Calculated properties

Calculations on CaNiCu3Al (space group Amm2) with r²SCAN yield a phonon-limited resistivity at 300 K along the best direction in r2SCAN of 7.75 μΩ cm, a ratio of the highest to the lowest resistivity by direction in r2SCAN of 2.25, a phonon-limited resistivity at 77 K by Ziman's formula in r2SCAN of 1.77 μΩ cm, a rise of the phonon-limited resistivity with temperature at 300 K in r2SCAN of 0.365 % per K, a Drude lifetime of the electrons at 300 K of 13.7 fs and a plasma energy in r2SCAN of 5.61 eV.

With r2SCAN+D4, we obtain for Ag2TeBr6 (space group R-3) an electron mass in the lightest direction of 1.63 mₑ, an electron mass in the heaviest direction of 3.29 mₑ, a density-of-states mass of the electrons of 8.23 mₑ, an electrons' distance to the next band at their edge of 0.26 eV, an electrons' least distance to the next band, among the states near their edge of 0.01 eV and a hole mass in the lightest direction of 2.70 mₑ.

Calculations on SnSb (space group I4mm) with LDA yield a density of states within about 0.2 eV of the Fermi level of 0.316 states/eV per atom and a mean Fermi velocity of 13.06 10⁵ m/s.

With HSE06, we obtain for MoTe4Br (space group P-1) a calculated band gap of 1.25 eV.

Calculations on Ti3Co2H2 (space group I4/mmm) with r²SCAN yield a largest atomic moment of 1.35 μB, a magnetisation of 0.30 T, a size of the spin polarisation at Fermi level of 79 % and a lead of parallel spins over the best other order of 12 meV per magnetic atom.

Calculations on NdBiO2Br2 (space group P4mm) with rev-vdW-DF2 yield a formation energy of -2.11 eV per atom.

Calculations on TiMoN (space group R3m) with PBEsol yield a density of states within about 0.2 eV of the Fermi level of 0.548 states/eV per atom, a mean Fermi velocity of 3.753 10⁵ m/s, a shear modulus (Hill average) of 61.06 GPa, a Young's modulus (Hill average) of 169.1 GPa, an elastic constant C11 of 403.9 GPa and an elastic constant C12 of 131.1 GPa.

With PBE, we obtain for Ba2EuI4Cl2 (space group C2/c) a net magnetic moment of 0.78 μB per atom.

With linear response in PBEsol, we obtain for L12 Mg3In an electron-phonon coupling λ of 0.37.

With PW91, we obtain for TaNbC2 (space group P4/mmm) a volume of 11.2 Å³ per atom.

Experimentally, unstrained Cu3TaSe4 (P-43m) has a band gap of 2.36 eV (powder, optical measurement). Calculations on Cu3TaSe4 (space group P-43m) (on the lattice of Cu3VSe4) with RPBE yield a calculated band gap of 1.59 eV.

Measurements on MoTe2 (P21/m) find a formation enthalpy of -84 kJ/mol (powder, 298.15 K, quoted from O'Hare and Hope). Calculations on MoTe2 (molybdenum ditelluride) (space group P63/mmc) with r2SCAN+rVV10 yield a formation energy of -0.29 eV per atom.

Calculations on antifluorite lithium selenide (space group Fm-3m) with LDA yield a Poisson's ratio (Hill average) of 0.204, a longitudinal speed of sound in a polycrystal of 5.025 km/s, a transverse speed of sound in a polycrystal of 3.063 km/s and an elastic Debye temperature of 392.2 K.

With r²SCAN, we obtain for Cu2ZnZrTe4 (space group P-42m) an electronic permittivity of 7.94, a lowest optical vibration at Γ of 60 cm⁻¹, a highest vibration at Γ, with the longitudinal shift of 252 cm⁻¹ and a polar coupling factor 1/ε∞ − 1/ε0 of 0.0123.

With r²SCAN, we obtain for RhAs (rhodium monoarsenide) (space group P63/mmc) a share of sunlight that a flat surface absorbs of 36 %, a plasmonic quality −ε1/ε2 at 800 nm of 0.52, a reflectance at 800 nm of 67 % and a transmittance of daylight through a film 10 nm thick of 35 %.

Calculations on the (001) facet of YCo2Si2 (space group I4/mmm) with PET-MAD (on structures that it relaxed, not DFT) yield a barrier to splitting gaseous NH3 by a learned potential, which relaxed the structures of 0.00 eV and a barrier to splitting adsorbed NH3 by a learned potential, which relaxed the structures of 0.90 eV.